## SnS2 (I-42d)
DFT-PBEsol results
remark: without LO-TO splitting
highest zone-center phonon frequency: 347 cm⁻¹
measured: SnS2 (P-3m1): highest zone-centre phonon 339 cm⁻¹ (single crystal, room-temperature far-infrared reflectivity)

## Ga2IrTh3Zn3 (P-62m)
DFT-r2SCAN results
net magnetic moment: 0.0 μB per atom

## AsIr (Pnma)
r2SCAN+rVV10 results
density: 14.00 g/cm³
energy above competing phases: 232 meV/atom
cohesive energy: 5.51 eV/atom
states at Fermi level: 0.42 per eV per atom

## Mg2Zn2Ta2O9 (P3c1)
DFT-HSE06 results
calculated least direct gap: 5.41 eV

## CSSiSn, isolated sheet
MACE-MPA-0+D3(BJ) (machine-learned potential) results
formation energy: 0.3 eV per atom

## GePtTh (P63/mmc)
DFT-r2SCAN results
density: 12.66 g/cm³
cohesive energy: 6.36 eV/atom
states at Fermi level: 0.402 per eV per atom

## Bi2MgMn (P-3m1)
DFT-r2SCAN results
volume: 26 Å³ per atom

## NaZnSb (P4/nmm), +2% biaxial strain in the (001) plane
DFT-r2SCAN results
calculated band gap: 0.0 eV

## CsRhSn4 (I4/mcm)
DFT-r2SCAN results
calculated band gap: 0.0 eV

## As3Ti4 (I-43d)
PBEsol+DMFT at 600 K with a fixed double counting, paramagnetic results
paramagnet's gap by DMFT: 0.0 eV
mass enhancement by DMFT: 1.2
electronic heat capacity coefficient γ by DMFT, per formula unit: 19.0 mJ/(mol K²)
largest instantaneous local moment along one axis by DMFT: 1.66 μB
paramagnet's largest lasting local moment along one axis by DMFT: 0.2 μB

## perovskite KCoF3 (Pm-3m), double counting: following, kelvin: 600
PBEsol+DMFT at 600 K, paramagnetic results
gap of the paramagnet by DMFT: 6.2 eV
paramagnet's largest lasting local moment along one axis by DMFT: 2.9 μB
largest instantaneous local moment along one axis by DMFT: 2.93 μB

## auric oxide (Fdd2)
DD-r2SCANH with spin-orbit coupling results
excess of the least direct gap over the band gap by DD-r2SCANH: 0.26 eV

## Au3Lu (I4/mmm)
anisotropic Eliashberg theory in PBEsol results
superconducting temperature by anisotropic Eliashberg theory: 0.0 K

## Hg2Ni3S2 (R-3m)
DFT-PBEsol results
ratio of the highest to the lowest resistivity by direction: 2.36
phonon-limited resistivity at 300 K along the best direction: 15.99 μΩ cm
resistivity at 300 K of a square wire 8 nm wide: 31.9 μΩ cm
Drude lifetime of the electrons at 300 K: 20.4 fs
plasma energy in PBEsol: 3.48 eV
phonon-limited resistivity at 77 K by Ziman's formula: 3.29 μΩ cm

## alpha-BaZr(PO4)2 (C2/m)
DD-r2SCANH with spin-orbit coupling results
calculated band gap: 8.3 eV

## LiSe3W3 (Pmna)
DFT-r2SCAN results
net magnetic moment: 0.0 μB per atom

## HgAl2O4 (Pnnm)
DFT-r2SCAN results
calculated band gap: 3.0 eV

## molybdenum diphosphide (C2/m)
DFT-PBEsol results
resistivity at 300 K of a square wire 8 nm wide: 41.1 μΩ cm

## Al4Mn3O12Y (Im-3)
r2SCAN+U results
density: 4.98 g/cm³
energy above competing phases: -3 meV/atom

## Ge2Th3 (P4/mbm)
DFT-r2SCAN results
calculated band gap: 0.0 eV

## Bi2GeTe4 (R-3m), start: r²SCAN
GW (G₀W₀@r2SCAN) results
calculated band gap: 1.0 eV
measured: band gap 0.18 eV

## AsBNb2 (P63/mmc)
phonons alone in PBEsol, at 300 K results
mean free path of electrons at 300 K: 9.2 nm

## Nb6PbSn (Pm-3)
PET-MAD-S 1.6 (machine-learned potential) results
elastic Debye temperature: 305.7 K

## barium orthotellurate (P21/c)
DFT-r2SCAN results
formation energy: -2.5 eV per atom

## LiO6Sr (Pm-3)
DFT-PBE results
volume: 12 Å³ per atom

## cubic BaF2 (Fm-3m), -2.4% uniaxial strain along [001]
DFT-PBEsol results
lowest optical phonon at the zone centre (negative if imaginary): 186.4 cm⁻¹
mean lattice thermal conductivity at 300 K: 7.570 W/(m K)
lattice thermal conductivity across the c axis at 300 K: 7.641 W/(m K)
lattice thermal conductivity along the c axis at 300 K: 7.427 W/(m K)
mean lattice thermal conductivity at 300 K with a single isotope of each element: 7.591 W/(m K)
measured: unstrained BaF2 (Fm-3m): thermal conductivity 12 W/(m K), thermal conductivity 11.7 W/(m K)

## CoOsW4 (I422)
DFT-r2SCAN results
volume: 15 Å³ per atom

## CoFe4MgO8 (R3m)
r2SCAN+U results
formation energy: -1.8 eV per atom

## silver bismuth telluride (R-3m)
r2SCAN+D4 results
density: 8.14 g/cm³
energy above competing phases: 15 meV/atom
measured: AgBiTe2 (room-temperature phase, hexagonal): density 8.3 g/cm³ (298 K, not thermodynamically stable, X-ray)

## S4SnZr (P2/m), isolated sheet, 2 layers thick
r2SCAN+D3(BJ) results
cleavage energy: 0.3 J/m²

## α-lithium aluminum oxide (R-3m)
DFT-HSE06 results
calculated band gap: 8.5 eV

## CeCu3Al6 (Amm2)
DFT-PBE results
density: 4.78 g/cm³
energy above competing phases: 88 meV/atom
cohesive energy: 3.80 eV/atom
states at Fermi level: 0.79 per eV per atom